Computed values

crystal  symmetry  system  lab value  theory  atomic volume [Å^3/atom]
KTP-type TiRbPO5  -  at p = 5 GPa  TiRbPO5 (Pna21) at ambient pressure: volume = 13.91 Å³/atom (293 K, diffraction)  PET-MAD-S 1.6+D3(BJ) (machine-learned potential)  13.1
cubic In2Sr6ON  Fm-3m, No. 225  -  -  r2SCAN+rVV10  28.4
triclinic Ga4Te3Se3  P1, No. 1  at p = 2 GPa  -  r2SCAN meta-GGA  27.3
orthorhombic AlAuLa  Imm2, No. 44  -  -  DFT (PBEsol)  22.7